With rVV10, we obtain for C12H4Cl4S4 (space group P21/c, monoclinic) (external pressure of 1 GPa) a cell volume per atom of 13.8 Å³/atom. Experiment gives C12H4Cl4S4 (P21/c) at ambient pressure a volume of 14.94 Å³/atom (123 K, diffraction).

Calculations on TiTeSe (space group C2/m, monoclinic) with r²SCAN+rVV10 yield a reflectance at 450 nm of 33 %, a reflectance at 550 nm of 32 %, a reflectance at 633 nm of 38 % and a reflectance at 650 nm of 40 %.

With r²SCAN+U, we obtain for CsFeP4O12 (space group P21, monoclinic) a calculated band gap Eg of 2.89 eV.

With r²SCAN with HSE06 band edges, we obtain for interstitial Li in Sc2S3 (space group C2/m, monoclinic) (at the allowed chemical potentials that minimize its formation energy) a defect formation energy E^f for a mid-gap Fermi level of -0.95 eV.